First-principles data

| crystal | case | theory | ΔG_pbx (pH 7, 0 V) [eV/atom] | fraction of non-O, non-H atoms dissolved or released as gas at pH 7 and 0 V [%] | volume of O-bearing solid corrosion products normalized to the volume of material consumed (pH 7, 0 V) | E_min for stability in water (pH 7) [V] | upper potential limit of stability in water at pH 7 [V] |
|---|---|---|---|---|---|---|---|
| linnaeite (Co3S4) | pH: 7, window: potential | a Pourbaix diagram (r2SCAN, with tabulated energies of ions and oxides) | 0.00 | 0.00 | 0.0 | -0.06 | 0.25 |